Computed values

CsPbAs [Imm2] by r²SCAN+rVV10 => net magnetic moment 0.00 μB per atom
ZnNaAs [P4/nmm] by PBEsol => formation energy -0.39 eV per atom
CoNbCl6 [R3] by r²SCAN+U+rVV10 => largest atomic moment 2.64 μB, magnetisation 0.12 T, lead of parallel spins over the best other order 2 meV per magnetic atom
ReBeGa2 [I4/mmm] by r²SCAN => volume 13.0 Å³ per atom
AlGaNa [P4/nmm] by PBEsol => resistivity at 300 K 17.4 μΩ cm
indium(III) antimonide [Cmcm] by r²SCAN => volume 29.0 Å³ per atom [measured: InSb (F-43m): volume 33.85 Å³/atom (diffraction)]
orpiment (arsenic(III) sulfide), 2D sheet, 1L by rev-vdW-DF2 => cleavage energy 0.35 J/m²
Mg4BaGeAs2 [R-3m] by HSE06 => calculated band gap 0.88 eV
PbSb2Te4 [R-3m] by HSE06 => calculated band gap 0.61 eV
vanadium phosphide(100) slab [Fm-3m] by r²SCAN+rVV10 => work function 4.67 eV
Cs2GeAs2 [Ibam] by r²SCAN+rVV10 => formation energy -0.57 eV per atom
rutile ruthenium(IV) oxide, under 3 GPa pressure by optB88-vdW => density of states within about 0.2 eV of the Fermi level 0.549 states/eV per atom
Ti2CaO5 [P-1] by r²SCAN => volume 12.4 Å³ per atom
Mn2KSe2 [Fmmm] by r²SCAN => net magnetic moment 0.00 μB per atom
Ga2SeS2 [Imm2], gap: HSE06, wavelength: 589, thickness: 500 by r²SCAN+rVV10 => calculated Kane energy of the transition across the least direct gap 0.77 eV
Be7P2Se4 [P63/mmc] by r²SCAN+rVV10 with independent particles and HSE06's gap, where absorption reaches 1 per μm (remark: by direct transitions alone, 1.50 eV above the indirect gap) => photon energy at which absorption reaches 1 per μm 3.65 eV
ordered Ga0.5Al0.5N [P4/mmm], +1.5% strain applied along the [110] axis by PBEsol => lattice constant a 2.944 Å, lattice constant c 4.128 Å, density 5.788 g/cm³, mean distance to the nearest neighbour 2.062 Å, shortest distance from Ga to its first shell of neighbours 2.062 Å, longest distance from Ga to its first shell of neighbours 2.102 Å
NiH [Fm-3m], compare: elements by RPBE => volume in RPBE 6.61 Å³ per atom, formation energy in RPBE 0.047 eV per atom [measured: formation enthalpy -4.4 kJ/mol]
TcRb2OF4 [Cmc21] by r²SCAN => calculated band gap 1.74 eV
calcium cyanamide [R-3m], -0.8% (0001) biaxial strain by r²SCAN => hole mass (harmonic mean over directions) 0.860 m_e, energy relative to the unstrained cell 0.746 meV/atom, mean in-plane stress, positive in tension -0.965 GPa
cubic titanium monocarbide, -1% strain applied along the [111] axis by GFN1-xTB (tight binding) => volume 9.8 Å³ per atom [measured: unstrained TiC (Fm-3m): volume 10.13 Å³/atom (diffraction)]
Ti3SbH [Pm-3m] by PBEsol => volume 13.8 Å³ per atom
rock-salt lead(II) selenide [Fm-3m] by PET-MAD-S 1.6 (machine-learned potential) => volume 29.6 Å³ per atom [measured: volume 28.67 Å³/atom (298 K, diffraction)]
MoTaW2 [P4/mmm] by PBEsol => calculated band gap 0.00 eV